Computed values

Experimentally, V3Si (Pm-3n) has a bulk modulus of 176 GPa (300 K). When A15 V3Si (Pm-3n) is calculated with DFT (PBEsol), the bulk elastic modulus is 209 GPa.